Ba1 Ca1 Cs2 Se4 Zn1 (Cm), +1% biaxial strain in the (010) plane by DD-r2SCANH -> calculated minimum direct energy gap 3.454 eV
C4H6O2Se2 (P-1) by r2SCAN0 -> calculated minimum direct energy gap 3.805 eV
Mg2 O5 Sc2 (P63/mmc), -1.5% uniaxial strain along [1-100] by HSE -> calculated minimum direct energy gap 5.179 eV, ΔE vs. the undeformed cell 1.407 meV atom⁻¹, σ (uniaxial, tension positive) -2.303 GPa
K1 O1 (P-62m) by HSE12 -> calculated minimum direct energy gap 4.624 eV
Cs1 In1 O8 W2 (P-3m1), -3% biaxial strain in the (10-10) plane, other dimensions held by r²SCAN -> calculated minimum direct energy gap 5.235 eV
tetragonal zircon BiVO4 (I41/amd) by WC -> calculated minimum direct energy gap 2.660 eV
Cs1 Mg1 Sb1 (P4/nmm) by GW (G₀W₀@r2SCAN) -> calculated minimum direct energy gap 1.870 eV
LuAlSi2O7 (C2) by AM05 -> calculated minimum direct energy gap 4.944 eV
Ge2 Se1 Sn1 Te2 (I4/mmm) by HSE -> calculated minimum direct energy gap 0.340 eV
Cd1 Hg3 Mg4 S2 Se6 (Cm), +1% uniaxial strain along [010] by GW (G₀W₀@r2SCAN) -> calculated minimum direct energy gap 1.069 eV
N1 O1 P1 (Cc) by r2SCAN+D3(BJ) -> calculated minimum direct energy gap 6.327 eV
Mg1 O6 Si1 Y2 (I4/m), on the lattice of MgLa2SiO6 by HSE -> calculated minimum direct energy gap 5.263 eV
Br1 Cl1 I1 Y1 (P-1) by r²SCAN -> calculated minimum direct energy gap 2.966 eV
BeMg3Se2Te2 (Pmm2) by HSE12s -> calculated minimum direct energy gap 2.912 eV
MgCl2, sheet by HSE12s -> calculated minimum direct energy gap 7.673 eV, harmonic mean of the directional hole effective masses 0.957 m0
Ag2 Ge1 S2 Te1 (Imm2), on the lattice of Ag2SnS2Te by HSE -> calculated minimum direct energy gap 0.811 eV
Ag1 K1 Te1 (P4/nmm) by HSE -> calculated minimum direct energy gap 1.589 eV
Al6AsSb5 (Pmm2) by r2SCAN50 -> calculated minimum direct energy gap 3.556 eV
C8H20Cu2I2N4S4 (P-1) by DSH+SOC -> calculated minimum direct energy gap 4.951 eV
Ag1 In1 Se1 Te1(11-20) (R3m), 4.4 Å film by BEEF-vdW -> calculated minimum direct energy gap 1.758 eV
Bi1 O3 Sc1(001) (P21/c), 15.0 Å film by r2SCAN+rVV10 -> calculated minimum direct energy gap 3.304 eV
Ca3 Ge1 O1 (Imma), +0.75% uniaxial strain along [010] by r2SCAN50 -> calculated minimum direct energy gap 2.394 eV; vs lab value: unstrained Ca3 Ge1 O1 (Imma): band gap 0.8 eV (powder, diffuse reflectance)
Ca3 S2 Se1 (P-3m1) by B3LYP -> calculated minimum direct energy gap 4.392 eV
BaCu2HfS4 (I222), -1.2% uniaxial strain along [100] by HSE -> calculated minimum direct energy gap 2.587 eV
As1 Ga2 P1 (P3m1) by r2SCAN+SOC -> calculated minimum direct energy gap 1.113 eV; vs lab value: GaP0.5As0.5 (alloy, F-43m): smallest direct gap 2.04 eV (polycrystal, 1e+17 carriers per cm³, 300 K, electroreflectance)
Cd2 O6 Sb1 Y1 (R3), on the lattice of YCd2AsO6 by r²SCAN -> calculated minimum direct energy gap 2.977 eV
Cs1 Te1 Tl1(11-20) (P3m1), 12.4 Å film by GGA-PBEsol -> calculated minimum direct energy gap 1.055 eV
Bi1 Hg1 O1 Se1 (C2), on the lattice of HgBiOS by TASK -> calculated minimum direct energy gap 2.385 eV
C2 Na1 Pt1 Rb1 (P3m1) by GW (G₀W₀@r2SCAN) -> calculated minimum direct energy gap 1.283 eV
Al1 La4 O12 Y3 (P-1), -2.4% biaxial strain in the (100) plane by GW (G₀W₀@HSE06) -> calculated minimum direct energy gap 6.887 eV
AlB4N5 (Imm2), at 3 GPa by HSE -> calculated minimum direct energy gap 4.729 eV
Rb2LiGaF6 (Fm-3m), on the lattice of K2LiGaF6 by DD-r2SCANH -> calculated minimum direct energy gap 12.64 eV